Simulation summary

Compound	Symmetry	Case	Method	Remark	Result	experiment
MgSeO4	Cmcm	Zn on Mg's site, in equilibrium with the phases into which the crystal would decompose	r2SCAN with HSE06 band edges	-	energy of defect formation with the Fermi level at the gap centre 0.29 eV	-
Ba3MgIr2O9	P63/mmc	193Ir Mössbauer spectrum	r2SCAN	-	iridium isomer shift referenced to metallic iridium -0.04 mm/s	-
Mg2CdO3	P-3m1	-	HSE06, with r2SCAN's spin-orbit correction	-	theoretical band gap energy E_g of the photodiode material 3.69 eV	-
Na2SrGeI6	R3	-	r2SCAN+rVV10	-	Ge 4s orbital occupancy per atom 2.0; centre of gravity of the occupied Ge 4s states with respect to the top of the valence band -6.16 eV; Ge 4p orbital occupancy per atom 1.8; I 5p orbital occupancy per atom 5.5; centre of gravity of the occupied I 5p states with respect to the top of the valence band -1.34 eV	-
IrPS	P213	Br_S center, growth conditions giving the lowest defect formation energy	r2SCAN with HSE06 band edges	further charges may be stable	energy of defect formation with the Fermi level at the gap centre 2.02 eV	-
GaPd2	Pnma	-	r2SCAN	-	formation energy from the elements -0.65 eV/atom	formation enthalpy -193 kJ/mol (by high-temperature direct synthesis calorimetry)
AsO24P6Ta3	R3	-	r2SCAN	-	m_e* in the ab plane 5.7 m_0; electron effective mass along the c axis 7.9 m_0	-
NiSO3·6H2O	R3	-	r2SCAN+U+rVV10	-	absolute value of the nuclear quadrupole coupling constant of sulfur 35.8 MHz; highest ν_NQR(S) 17.9 MHz	-
LiPtCd2	Fm-3m	-	r2SCAN	-	lightness in the CIE L*a*b* color space 89; redness (a*) 1; b* value 19; chroma C* 19	-
P21/c MoO2(10-1) on top of P63mc AlN(11-20)	-	-	r2SCAN+rVV10	-	shortest interfacial contact distance 1.75 Å; dipole potential step across the interface 1.60 eV	-
La3CrWO6S3	P63/m	-	r2SCAN	-	theoretical bandgap energy 1.95 eV	-
Nb1.5Fe0.5O5	C2/c	random alloy	r2SCAN	-	formation energy from the elements -2.38 eV/atom	-
B5C2N5	Pmma	-	r2SCAN	-	theoretical bandgap energy 1.45 eV	-
Mg3Pd2PtY3	P-62m	-	r2SCAN	-	elastic shear modulus 22.6 GPa; modulus of elasticity 62.0 GPa; lateral contraction ratio ν 0.37; volumetric mass density 6.40 g cm⁻³; K 80.2 GPa; universal anisotropy index A^U 0.11	-
C8H19N2O2PS2	P-1	-	r2SCAN+rVV10	-	formation energy from the elements -0.33 eV/atom	-
Fe4La8N12P3STi4	P4mm	-	r2SCAN	-	formation energy from the elements -1.54 eV/atom	-
CuPt2S4	P2/m	(010) surface, ending in Pt over 2 S and, on the other side, ending in Cu2S2 over Pt	r2SCAN	-	averaged surface energy E_surf 0.83 J/m²; average isotropic surface stress (positive = tensile) -0.4 N/m	-
Hf2K2O5	Pnna	temp. 300 K	r2SCAN	-	median mean free path of heat carriers 19 nm; median phonon group velocity (heat-carrying modes) 2.4 km s⁻¹; median relaxation time of heat-carrying phonons 6.1 ps	-
B1 CaPo	-	-	HSE06 + SOC	-	intrinsic thermopower at 600 K with a scattering rate proportional to the density of states 437 uV/K; intrinsic thermopower at 900 K with a scattering rate proportional to the density of states 281 uV/K	-
AlIrRhY2	Imm2	-	r2SCAN	-	partial DOS of Y 4d states at E_F per eV and Y atom 0.51; partial DOS of Rh 4d states at E_F per eV and Rh atom 0.30; partial DOS of Ir 5d states at E_F per eV and Ir atom 0.29; partial DOS of Al 3p states at E_F per eV and Al atom 0.49	-
Al10Ga13N25Pb2	P1	two solute atoms far from each other	SOGGA11-X	-	theoretical widest DOS gap near the Fermi level E_F 2.547 eV; theoretical ε(lowest unoccupied) − ε(highest occupied) 2.477 eV	-
Cl2Na5PS4	Amm2	-	r2SCAN shifted to the HSE06 gap	-	refractive index at 589 nm for light polarized along a 1.82; refractive index n_b at 589 nm 1.84; refractive index at 589 nm for light polarized along c 1.85	-
Mo2S3Se	P3m1	S_Mo center, on the 1a site, fractional coordinates 0, 0, 0	HSE06	further charges may be stable	trap level E_t − E_v (-/0) 0.73 eV; trap depth E_c − E_t (-/0) 0.44 eV	-
Mn3MoTi2	P4/mmm	-	r2SCAN	-	lightness in the CIE L*a*b* color space 81; redness (a*) -1; b* value -3; chroma C* 3	-